Values from experiment

Measurements on CrI2 (Cmc21, by neutron diffraction, on a powder) yield a Néel temperature of 17 K.